Crystal  Symmetry  System  Functional  Remark  Volume [Å³/atom]  observed
tetragonal Mn$_2$TiAl  #123  -  DFT-r2SCAN  -  14.7  -
cubic AuGeSb  #216  [110] axis strained uniaxially by +2%  MS2  -  22.8  -
tetragonal CoGaRhS$_4$  #91  -  DFT-r2SCAN  -  17.0  -
Hf3W2MoB4  Amm2  -  DFT-r2SCAN  -  12.8  -
MgZrCu4  F-43m  -  revTPSS  -  14.2  -
Hf2InN  P63/mmc  -  OFR2  -  16.4  -
tetragonal AgScSe$_2$  #84  -  DFT-r2SCAN  -  31.3  -
half-Heusler MnPtSn  F-43m  -  r2SCAN+D3  D3 may have made this false  19.6  volume = 20.48 Å³/atom (diffraction)
triclinic LiMn$_2$GeO$_6$  #1  -  r2SCAN+U  -  9.5  -
monoclinic KCa$_2$NpBr$_8$  #10  -  r2SCAN+rVV10  -  34.5  -
tetragonal Ta$_5$Rh  #123  -  vdW-DF2  -  18.6  -
orthorhombic TiAl$_2$  #59  -  PET-OMAD-S (machine-learned potential)  -  16.2  TiAl2 (Cmmm): volume = 16.09 Å³/atom (diffraction)